Simulation summary

[r2SCAN] LiSrPdP2 (I-4m2, tetragonal): cell volume per atom = 17.6 Å³/atom
[r2SCAN+rVV10] NaRe2O2Cl6 (Immm): closest Re–O contact distance = 1.85 Å, closest Re–Cl contact distance = 2.37 Å, closest Na–Cl contact distance = 2.97 Å
[r2SCAN+U shifted to the HSE06 gap] Li3Nb2VO6 (C2/m, monoclinic): refractive index at 33° from [001] at a wavelength of 589 nm = 2.07, principal refractive index at 589 nm (49° from a) = 2.84, RI at 589 nm (along b) = 5.52
[r2SCAN] LaCoGa4 (Cmcm, orthorhombic): intraband plasma frequency = 4.25 eV, RMS Fermi velocity = 5.87 ×10⁵ m/s, figure of merit ρ0λ = 16.9 ×10⁻¹⁶ Ω m², smallest principal plasma frequency = 2.67 eV, largest principal plasma frequency = 5.37 eV, ρ × λ (best axis) = 10.3 ×10⁻¹⁶ Ω m²
[HSE06] Cd2Zn3O5 (R3m, rhombohedral), at the lattice parameters of Mg2Zn3O5: mean NN distance = 1.928 Å, ⟨dNN⟩ (Cd site, 4-fold coordination) = 2.077 Å
[LDA] CsAsN2 (Fd-3m, cubic) (remark: doubtful: the gap is so narrow that the bands may be inverted): harmonic average of the effective mass of holes over crystal directions = 0.993 m0
[r2SCAN+rVV10] Fe2AsPTe2 (P-1, triclinic): ΔHf = -0.20 eV atom⁻¹
[r2SCAN] IrGa2Sn (Cmcm, orthorhombic): K0 = 126 GPa
[r2SCAN] ErRuGe (Pnma, orthorhombic) (remark: metallic, and in good metals electrons carry most of the heat): B/G ratio = 2.63, compressional wave velocity = 4.48 km/s, transverse speed of sound = 2.25 km/s, mean sound velocity vm = 2.53 km/s, Debye temperature = 286 K, minimum lattice thermal conductivity = 0.72 W/m-K
[r2SCAN] SrBiCuOSe2 (P21/m, monoclinic): average vibrational frequency of the strontium atoms = 120 cm⁻¹, average vibrational frequency of the bismuth atoms = 86 cm⁻¹, average vibrational frequency of the copper atoms = 93 cm⁻¹, average vibrational frequency of the oxygen atoms = 374 cm⁻¹, average vibrational frequency of the selenium atoms = 126 cm⁻¹
[r2SCAN+rVV10] RuCoAl (Cmcm, orthorhombic), (001) in-plane biaxial strain of +0.8%: magnetization M = 0.91 μB per atom
[r2SCAN with HSE06 band edges] Ca3Ge2As4 (P21/c, monoclinic), Sn_As, crystallographic site 4e at (0.49, 0.2, 0.77), synthesis conditions most favoring the defect: formation energy with the Fermi level at midgap = 0.99 eV
[r2SCAN+rVV10] Ca2SnO4(010) [Pbam]/Zn2SnO4(001) [Imma] [spinel (100)] stack: interface separation energy = 2.85 J m⁻², minimum distance across the interface d_min = 2.05 Å, interfacial dipole energy = -1.94 eV
[r2SCAN+rVV10] Sr5In2P6 (Pbam): occupation n_5s per In atom = 1.1, mean energy of the filled indium 5s states measured from the valence band edge = -6.59 eV, occupation n_5p per In atom = 1.9, occupation n_3p per P atom = 4.4, mean energy of the filled phosphorus 3p states measured from the valence band edge = -2.15 eV
[HSE06] Cu2O (Pn-3m, cubic): cell volume per atom = 13.1 Å³/atom; vs experiment: volume = 12.96 Å³/atom (diffraction)
[r2SCAN] Rb2RuBr6 (Fm-3m, cubic) (remark: doubtful: the run may have ended in a false, metastable or unconverged electronic or spin state): theoretical Eg = 0.00 eV